Calculated properties

Ba3Y2Cu2PtO10 (C2/m), (100) surface, ending in YO2 over O by r²SCAN -> site-projected magnetic moment of the outermost Cu atoms 0.59 Bohr magnetons
a-TaSiTiOx (Ta:Si:Ti = 50:43:7) by r2SCAN+rVV10 (remark: a learned potential made the glass) -> vibrational specific heat (harmonic, T = 100 K) 0.156 J/g·K, vibrational specific heat (harmonic, T = 150 K) 0.234 J/g·K, vibrational specific heat (harmonic, T = 200 K) 0.296 J/g·K, vibrational specific heat (harmonic, T = 250 K) 0.346 J/g·K, vibrational specific heat (harmonic, T = 300 K) 0.385 J/g·K, vibrational specific heat (harmonic, T = 400 K) 0.442 J/g·K
TiMo3 (Immm) by r2SCAN+rVV10 -> volume per atom 15.5 Å³ per atom
Al2Ti (Cmmm, No. 65) by r²SCAN -> lowest zone-center optical phonon frequency (negative if imaginary) 225.4 cm-1
SnBa (Cmcm, No. 63), hole-type charge carriers by r2SCAN + SOC (remark: The undoped crystal's own electrons and holes change the coefficient by 10 μV/K or more up to 10²⁰ per cm³ at 300 K, up to 10²⁰ at 600 K and up to 10²¹ at 900 K, and the second set's often at heavier doping and lower temperature too. Those values, of which some even have their sign reversed, hang on the overlap, and on giving electrons and holes the same relaxation time. r2SCAN can close a real gap. HSE06 gives these bands no gap) -> S (600 K, doping 1e+18 cm⁻³) -8 μV K⁻¹, S (600 K, doping 1e+19 cm⁻³) -8 μV K⁻¹, S (600 K, doping 1e+20 cm⁻³) -5 μV K⁻¹, S (600 K, doping 1e+21 cm⁻³) 11 μV K⁻¹
a-SnZrZnGaOx (Sn:Zr:Zn:Ga = 54:29:10:7) by r2SCAN+rVV10 (remark: a learned potential made the glass) -> mass per unit volume 6.033 g cm⁻³, Young's modulus (Y) 133.430 GPa, ⟨CN_cation⟩ 5.761, average nearest-neighbor bond length 2.069 Å, energy of formation ΔEf -2.321 eV per atom
MgAg2SiS4 (I-4, No. 82), V_Si defect, under the most favorable growth conditions for the defect by r2SCAN with HSE06 band edges (remark: further charges may be stable) -> defect formation energy E^f for a mid-gap Fermi level 2.37 eV
AuFr2OH (P2_1/m, No. 11) by r2SCAN+rVV10 -> hole effective mass along [010] 0.79 mₑ, hole effective mass at 10 degrees from the crystallographic a direction 0.82 mₑ, effective hole mass along a direction tilted 10° from the normal to the a–b plane 2.0 mₑ
WB2 (R-3m, No. 166) by r²SCAN -> calculated band gap including spin-orbit coupling 0.00 eV; vs lab value: WB2 (P63/mmc): band gap = 0 eV (metallic, no gap)
In8PdSc2 (P4/mmm, No. 123) by r²SCAN -> Sc 3d PDOS at EF (states/eV/Sc atom) 0.62, Pd 4d PDOS at EF (states/eV/Pd atom) 0.17, In 5s PDOS at EF (states/eV/In atom) 0.11, In 5p PDOS at EF (states/eV/In atom) 0.22
RbNaS (P4/nmm), P on S's site by r2SCAN+rVV10 with HSE06 band edges -> photoluminescence linewidth at 300 K for recombination of a valence-band hole with the defect in charge state -1 0.42 eV
C10H17IO5 (P2_1, No. 4) by r2SCAN+rVV10 -> formation energy per atom -0.35 eV per atom
GdBa4SbO8 (Cmmm, No. 65) by r²SCAN -> average QTAIM atomic volume of Ba 24.6 Å^3, average QTAIM atomic volume of Gd 13.6 Å^3, average QTAIM atomic volume of Sb 8.8 Å^3, average QTAIM atomic volume of O 15.2 Å^3
ZnGaAsS (R3m) by G0W0@r2SCAN (with r2SCAN's spin-orbit coupling added) -> calculated spin-orbit-corrected G0W0 minimum direct gap 2.13 eV, calculated Eg,dir − Eg (G0W0+SOC) 0.00 eV
TaMnCoGa (F-43m) by r²SCAN -> average phonon frequency of the Ta atoms 152 cm-1, average phonon frequency of the Mn atoms 264 cm-1, average phonon frequency of the Co atoms 229 cm-1, average phonon frequency of the Ga atoms 197 cm-1
Au2CaGeSe4 (I222, No. 23) by HSE06 + SOC -> undoped thermopower at 900 K with ∇T along a -587 μV K⁻¹, intrinsic Seebeck coefficient along the b axis at 900 K -118 μV K⁻¹, Seebeck tensor component Scc at 900 K without doping 171 μV K⁻¹
R-3m PtCoO2(0001)/Fm-3m ThN(111), coincidence cell 2 by r2SCAN+rVV10 -> ideal work of separation 6.66 J/m^2, smallest cross-interface atomic separation 2.61 Å, ΔΦ (film relative to the substrate) 1.76 eV
P6_3/mcm Hf5Si3(10-11)/P6_3/mmc Ho(0001) by r2SCAN+rVV10 -> ideal work of separation 3.01 J/m^2, smallest cross-interface atomic separation 2.79 Å, ΔΦ (film relative to the substrate) 0.576 eV
NbTiGdO6 (P2_1/c, No. 14) by HSE06 -> calculated Eg^dir 5.04 eV, crystal density 6.09 g cm⁻³, energy relative to the most stable decomposition products 11 meV per atom
CrMgBO4 (Pnma, No. 62), at T = 600 K by r2SCAN+U -> phonon frequency below which 50% of the heat is carried 122 cm-1, phonon frequency below which 90% of the heat is carried 260 cm-1
SnIn4S7 (Pc, No. 7) by HSE06 -> calculated band gap Eg 2.59 eV
TbSF (P4/nmm) by r²SCAN -> formation energy per atom -3.38 eV per atom
CoNiCaF6 (P4_2nm, No. 102) by r2SCAN+U -> E above hull 45 meV per atom, crystal density 3.92 g cm⁻³
Al3Co4Ti (I4/mmm, No. 139) by r²SCAN -> volume per atom 11.8 Å³ per atom